Simulation summary

Antisite Mg on the Ca sublattice (Mg_Ca) in Mg3CaGeN4 (Cm) (at the chemical potentials of the host's decomposition phases) was studied in r2SCAN with HSE06 band edges, where its formation energy at the VBM for charge state 0 equals 1.15 eV. CdHg4F10 (I4/m) was studied in r2SCAN, where its principal component of the electric field gradient at the cadmium site equals -0.011 ×10²¹ V/m² and its ηQ(Cd) equals 0.00. Within r2SCAN, AlMnY2C (P4/mmm) is found to have a bulk elastic modulus of 88 GPa. Within r2SCAN+U+rVV10, dichromium pentoxide (Cr2O5) (Cmcm) is found to have a shortest Cr–O bond length of 1.54 Å. Within rigid-ion Morse (force field), BST50 (BaSrTi2O6) (P4mm) (remark: doubtful) is found to have a volume per atom of 12.4 A^3/atom. TiCuTeO6 (C2/c) was studied in r2SCAN+U, where its magnitude of ms(Cu) with SOC equals 0.75 μB. Within DD-RSH-CAM, a native O interstitial (O_i) in bismite (bismuth oxide) is found to have a (0/2+) thermodynamic transition level above the valence band edge of 1.05 eV, a (0/2+) thermodynamic transition level below the conduction band edge of 2.84 eV, a (2-/0) thermodynamic transition level above the valence band edge of 1.80 eV and a (2-/0) thermodynamic transition level below the conduction band edge of 2.09 eV. The (001) face of Ti3Sc2Ge4 (P2_1/c) was studied in r2SCAN, where its work function equals 3.68 eV. Within r2SCAN, NbScCd2O6 (P2_1/c) is found to have an electron effective mass mn* (density of states) of 0.45 mₑ, an effective density of states for electrons at T = 300 K of 7.6e+18 cm^-3, a CB1–CB2 separation of 0.17 eV, a mh* of 5.2 mₑ, a density of states effective mass of holes of 7.0 mₑ and a valence band effective density of states Nv at 300 K of 4.6e+20 cm^-3. Within r2SCAN, ε-ZrH2 (I4/mmm) is found to have an electronic density of states at the Fermi level N(EF) of 0.18 per eV per atom. CaF2(110) [Fm-3m] on BaSrTi2O6(100) [I4mm] [perovskite (110)] was studied in r2SCAN+rVV10, where its work of interfacial separation equals 1.16 J m-2, its shortest distance across the interface equals 2.09 Å and its dipole potential step across the interface equals -1.87 eV. Zn3LaSi2 (C2/m) was studied in r2SCAN, where its ε2 at 0.5 eV excluding the intraband (Drude) term equals 64, its ε2 at 0.75 eV excluding the intraband (Drude) term equals 49, its ε2 at 1 eV excluding the intraband (Drude) term equals 36, its ε2 at 1.25 eV excluding the intraband (Drude) term equals 34, its ε2 at 1.5 eV excluding the intraband (Drude) term equals 30 and its ε2 at 2 eV excluding the intraband (Drude) term equals 25. NaCs2PO4 (P2_1/m) was studied in HSE06, where its calculated band gap Eg equals 6.22 eV. A Mg-for-Ga substitution (Mg_Ga) in α′-gallium(III) sulfide (Cc) (under growth conditions most conducive to the defect, on the 4a site at (0, 0.07, 0)) was studied in r2SCAN with HSE06 band edges (remark: further charges may be stable), where its formation energy at the VBM for charge state 0 equals 1.01 eV and its formation energy at the VBM for charge state -1 equals 1.87 eV. lanthanum orthoferrite (LaFeO3) (at T = 600 K) was studied in r2SCAN+U, where its 3rd-order/2nd-order force ratio in percent for thermal displacements with classical statistics equals 20, its percentage share of four-phonon interactions in the scattering of heat-conducting phonons equals 12 and its percentage of lattice thermal conductivity from wave-like tunnelling equals 26. Within HSE06, NiZnY2O6 (R-3) is found to have a calculated band gap Eg of 2.56 eV. Within r2SCAN, Ga3Ni2Co (P4/mmm) (at p = 4 GPa) is found to have a unit cell dimension a of 2.795 Å, a unit cell dimension c of 8.865 Å, a density of 9.240 g cm⁻³, a nearest-neighbor distance averaged over all atoms of 2.463 Å, a distance from cobalt to the closest atom in its first coordination shell of 2.456 Å and a longest Co bond length in the first coordination shell of 2.456 Å. Within r2SCAN+rVV10, InSc2AgTe4 (Cmcm) is found to have a volume-normalised absorption cross-section of a small spherical particle in water over 400–700 nm of 10 μm²/μm³ and a volume-normalised absorption cross-section of a small spherical particle in water over 700–1350 nm of 1.8 μm²/μm³. Within r2SCAN, the (100) face of theta-Al45Cr7 (outermost layer 2 Al, subsurface Al and Al) is found to have a work function of 4.48 eV. CPO2NF2 (I-4) was studied in r2SCAN+rVV10, where its distance to the convex hull equals 102 meV per atom, its cohesion energy equals 5.05 eV atom⁻¹ and its density equals 2.18 g cm⁻³. ZrPo (P6_3/mmc) was studied in r2SCAN, where its volume-normalised absorption cross-section of a small spherical particle in water over 400–700 nm equals 17 μm²/μm³ and its volume-normalised absorption cross-section of a small spherical particle in water over 700–1350 nm equals 5.4 μm²/μm³. The (100) face of ZrCuAgTe3 (C2/m) (outermost layer Cu, subsurface Te, from the bulk band edges) was studied in r2SCAN+rVV10, where its surface ionisation energy equals 4.80 eV. Within r2SCAN, fluoborite (Mg3BO3F3) is found to have a volume per atom of 10.4 A^3/atom. Experimentally, it has a volume of 10.41 Å³/atom (diffraction). Ag3AuCa (I4mm) was studied in PBEsol, where its ΔEf equals -0.23 eV atom⁻¹. Within r2SCAN+rVV10, Bi4IrBr2 (C2/m) is found to have an iridium 5d occupation number per atom of 8.0, a normalized first moment of the occupied Ir 5d projected density of states about EF of -3.72 eV, a bismuth 6s occupation number per atom of 1.9, a normalized first moment of the occupied Bi 6s projected density of states about EF of -11.41 eV, a bismuth 6p occupation number per atom of 2.8 and a normalized first moment of the occupied Bi 6p projected density of states about EF of -3.70 eV. Within r2SCAN+rVV10, Ag2CuBrCl2 (Cmc21) is found to have a principal component of the electric field gradient at the bromine site of -20.5 ×10²¹ V/m², a ηQ(Br) of 0.50, a Br quadrupolar coupling magnitude of 153 MHz, a highest zero-field quadrupole resonance frequency of the Br nuclei of 79.7 MHz, a principal component of the electric field gradient at the chlorine site of 7.88 ×10²¹ V/m² and a ηQ(Cl) of 0.59. Within r2SCAN, YMo2Al4 (I4/mmm) is found to have an elastic stiffness C11 of 253 GPa, an elastic stiffness C12 of 102 GPa, an elastic stiffness C13 of 58.8 GPa, an elastic stiffness C33 of 321 GPa, an elastic stiffness C44 of 79.6 GPa and an elastic stiffness C66 of 114 GPa. Hole carriers in Zn4P6ON12 (I-43m) was studied in r2SCAN+SOC, where its Seebeck coefficient at 900 K and a carrier concentration of 1e+18 cm⁻³ equals 833 uV/K, its Seebeck coefficient at 900 K and a carrier concentration of 1e+19 cm⁻³ equals 635 uV/K, its Seebeck coefficient at 900 K and a carrier concentration of 1e+20 cm⁻³ equals 437 uV/K and its Seebeck coefficient at 900 K and a carrier concentration of 1e+21 cm⁻³ equals 238 uV/K. Within HSE06, AuLa3O (Pnma) (remark: without scattering by electrons; metallic, and in good metals electrons carry most of the heat; the lattice part leaves out scattering by electrons, so may be too high) is found to have a κph(300 K) along a from HSE06 Boltzmann transport calculations of 1.63 W/(m·K), a κph,b (300 K, HSE06 BTE) of 1.50 W/(m·K), a lattice thermal conductivity along the c axis at 300 K (BTE, HSE06) of 1.58 W/(m·K), a mean phonon thermal conductivity κph at 300 K for isotopically pure material (Boltzmann transport, HSE06) of 1.57 W/(m·K) and a largest eigenvalue of the κl tensor at 300 K (HSE06 + BTE) of 1.63 W/(m·K). Within r2SCAN, the (110) face of Pt2Nb (Immm) (outermost layer Pt2Nb, subsurface Pt2Nb) is found to have an outward relaxation of surface Nb atoms relative to the slab center of 0.00 Å and an outward relaxation of surface Pt atoms relative to the slab center of 0.01 Å. Within r2SCAN, PdFeOTe (P4/nmm) is found to have a phonon free energy Fph(50 K) of 35 meV per atom, a phonon free energy Fph(100 K) of 30 meV per atom, a phonon free energy Fph(200 K) of 10 meV per atom, a phonon free energy Fph(298 K) of -20 meV per atom, a phonon free energy Fph(600 K) of -155 meV per atom and a phonon free energy Fph(1000 K) of -393 meV per atom. Cd2Tl3I7 (Pbam) was studied in HSE06, where its calculated smallest valence-to-conduction band separation at the same k-point equals 2.59 eV, its calculated SOC-corrected band gap equals 2.25 eV and its calculated SOC-corrected minimum direct gap equals 2.45 eV.